Calculations on WCoZn2O6 (R3) (calculated at 300 K) with r2SCAN+U yield a κ_lat (a axis) of 2.3 W/m-K, a κL,b of 2.3 W/m-K and a lattice thermal conductivity along [001] of 2.2 W/m-K. With r2SCAN, we obtain for Al2H3P3O9 (P63/m) (calculated at 300 K) a κ_lat of 6.1 W/m-K, an isotopically pure lattice thermal conductivity of 6.2 W/m-K, a κL at 100 nm grain size of 4.0 W/m-K, a lattice component of thermal diffusivity of 3.0 mm²/s, a volumetric heat capacity at constant volume of 2.01 MJ/(m³ K) and an anharmonic phonon linewidth as a percentage of phonon frequency (weighted by heat capacity) of 1.8. Calculations on VAlO4 (P-1) (calculated at 300 K) with r2SCAN yield a κ_lat of 8.1 W/m-K, an isotopically pure lattice thermal conductivity of 8.1 W/m-K, a κL at 100 nm grain size of 4.8 W/m-K, a lattice component of thermal diffusivity of 3.4 mm²/s, a volumetric heat capacity at constant volume of 2.39 MJ/(m³ K) and an anharmonic phonon linewidth as a percentage of phonon frequency (weighted by heat capacity) of 1.3. With r2SCAN, we obtain for inverse spinel In2NiS4 (Imma) (calculated at 600 K) a κ_lat of 3.4 W/m-K, an isotopically pure lattice thermal conductivity of 3.4 W/m-K, a κL at 100 nm grain size of 2.0 W/m-K, a lattice component of thermal diffusivity of 1.8 mm²/s, a volumetric heat capacity at constant volume of 1.93 MJ/(m³ K) and an anharmonic phonon linewidth as a percentage of phonon frequency (weighted by heat capacity) of 3.9. With r2SCAN, we obtain for Sn2Zn3O7 (Cmc21) (calculated at 600 K) a κ_lat (a axis) of 3.2 W/m-K, a κL,b of 3.2 W/m-K and a lattice thermal conductivity along [001] of 3.2 W/m-K. Calculations on WSe2 (P-6m2) (at 300 K) with r2SCAN+rVV10 yield a κ_lat of 39 W/m-K, an isotopically pure lattice thermal conductivity of 42 W/m-K, a κL at 100 nm grain size of 15 W/m-K, a lattice component of thermal diffusivity of 21 mm²/s, a volumetric heat capacity at constant volume of 1.84 MJ/(m³ K) and an anharmonic phonon linewidth as a percentage of phonon frequency (weighted by heat capacity) of 0.22. When WSe2 (P63/mmc) is measured, the thermal conductivity is 2.45 W/(m K) (along c, 295 K, time-domain thermoreflectance). With r2SCAN, we obtain for RuMgO4 (P21/c) (calculated at 300 K) a κ_lat of 8.8 W/m-K, an isotopically pure lattice thermal conductivity of 8.9 W/m-K, a κL at 100 nm grain size of 6.6 W/m-K, a lattice component of thermal diffusivity of 3.1 mm²/s, a volumetric heat capacity at constant volume of 2.88 MJ/(m³ K) and an anharmonic phonon linewidth as a percentage of phonon frequency (weighted by heat capacity) of 2.0. Calculations on CoB (Pnma) (calculated at 600 K) with r2SCAN yield a κ_lat of 15 W/m-K, an isotopically pure lattice thermal conductivity of 15 W/m-K, a κL at 100 nm grain size of 11 W/m-K, a lattice component of thermal diffusivity of 3.0 mm²/s, a volumetric heat capacity at constant volume of 4.98 MJ/(m³ K) and an anharmonic phonon linewidth as a percentage of phonon frequency (weighted by heat capacity) of 1.9. Calculations on RuOF3 (P212121) (calculated at 600 K) with r2SCAN yield a κ_lat (a axis) of 1.5 W/m-K, a κL,b of 2.9 W/m-K and a lattice thermal conductivity along [001] of 1.8 W/m-K. With r2SCAN, we obtain for CsSiP2O7F (P21) (calculated at 300 K) a κ_lat of 2.0 W/m-K, an isotopically pure lattice thermal conductivity of 2.0 W/m-K, a κL at 100 nm grain size of 1.8 W/m-K, a lattice component of thermal diffusivity of 1.1 mm²/s, a volumetric heat capacity at constant volume of 1.79 MJ/(m³ K) and an anharmonic phonon linewidth as a percentage of phonon frequency (weighted by heat capacity) of 1.9. Calculations on YLaO3 (P21/m) (calculated at 300 K) with r2SCAN yield a κ_lat (a axis) of 4.4 W/m-K, a κL,b of 7.3 W/m-K and a lattice thermal conductivity along [001] of 5.9 W/m-K. Calculations on MgK4Br6 (R-3c) (calculated at 300 K) with r2SCAN+rVV10 yield a κ_lat of 0.51 W/m-K, an isotopically pure lattice thermal conductivity of 0.51 W/m-K, a κL at 100 nm grain size of 0.46 W/m-K, a lattice component of thermal diffusivity of 0.40 mm²/s, a volumetric heat capacity at constant volume of 1.27 MJ/(m³ K) and an anharmonic phonon linewidth as a percentage of phonon frequency (weighted by heat capacity) of 6.7.